Simulation summary

At the r2SCAN meta-GGA level, IrRhTiGe (I-4m2, tetragonal) shows a density of states at the Fermi level of 0.18 per eV per atom.
At the GGA-PBEsol level, PtFeBaP$_2$ (F222, orthorhombic) (-3% [110] uniaxial strain) shows a magnetization M of 0.00 μB/atom.
At the r2SCAN meta-GGA level, L1₂-ordered AgPd$_3$ shows a plasma energy ħω_p of 6.09 eV, a r.m.s. Fermi speed of 4.89 ×10⁵ m/s, a ρ$_0$ × λ of 8.00 ×10⁻¹⁶ Ω m² and a spin polarization P of the electric current of 4 %.
At the r2SCAN meta-GGA level, Au$_2$Mg$_9$Sr (I4$_1$/amd, tetragonal) shows an imaginary part of the dielectric constant due to interband transitions at 3 eV of 6.6 and an imaginary part of the dielectric constant due to interband transitions at 5 eV of 2.1.
According to LAK, Al$_2$Be$_{11}$Si$_{11}$P$_{24}$ (P1, triclinic) (nonmagnetic calculation) has a mean atomic volume of 17.2 A^3/atom.
At the r2SCAN meta-GGA level, Co$_6$ZrGe$_6$ (Immm, orthorhombic) shows an optical absorption per unit volume of a small spherical particle in water between 400 and 700 nm of 12 μm²/μm³ and an optical absorption per unit volume of a small spherical particle in water between 700 and 1350 nm of 5.7 μm²/μm³.
At the r2SCAN+rVV10 level, C$_9$H$_9$ClN$_2$O$_2$ (P-1, triclinic) shows a bulk/shear modulus ratio of 2.49, a longitudinal speed of sound of 3.77 km s⁻¹, a shear sound velocity of 1.93 km s⁻¹, an average acoustic velocity of 2.16 km s⁻¹, a characteristic Debye temperature Θ of 304 K and a minimum phonon thermal conductivity of 0.95 W/m·K.
According to r2SCAN meta-GGA, Cd$_4$PbTe$_5$ (Imm2, orthorhombic) has a mean atomic volume of 37.5 A^3/atom.
At the HSE06 hybrid DFT level, NbCoTe$_2$ (P2$_1$/c, monoclinic) shows a calculated bandgap of 0.08 eV.
At the HSE06 hybrid DFT level, MgKCsH$_4$ (Cmcm, orthorhombic) shows a calculated direct gap E$_g$^dir of 4.19 eV and a calculated band gap with SOC of 3.96 eV.
According to r2SCAN+SOC, WHfMgO$_6$ (P4$_2$nm, tetragonal) has a bandgap (r2SCAN, SOC included) of 2.90 eV.
At the LC-ωPBE level, SiSn (Imm2) shows a calculated E$_g$ (direct) of 4.767 eV.
At the HSEsol level, Ru8Si (I4/mmm) shows a mean atomic volume of 13.0 A^3/atom.
At the r2SCAN meta-GGA level, Ga$_2$Cu$_2$Se$_3$S (C2, monoclinic) shows a lowest optical-branch frequency at the BZ center (negative for an imaginary mode) of 67.12 cm⁻¹.
According to HSE06+SOC, conduction-band electrons in HgMg$_3$Se$_4$ (Pmn2$_1$, orthorhombic) has a largest ratio of power factor to scattering time at room temperature of 1.8 ×10¹⁰ W/(m K² s), a largest ratio of power factor to scattering time at 600 K of 4.9 ×10¹⁰ W/(m K² s) and a largest ratio of power factor to scattering time at 900 K of 8.6 ×10¹⁰ W/(m K² s).
At the r2SCAN+rVV10 level, C$_{14}$H$_{10}$F$_2$O$_4$S$_2$ (P-1, triclinic) shows a mean atomic volume of 10.3 A^3/atom. When C14H10F2O4S2 (P-1) is measured, the volume is 11.00 Å³/atom (100 K, diffraction).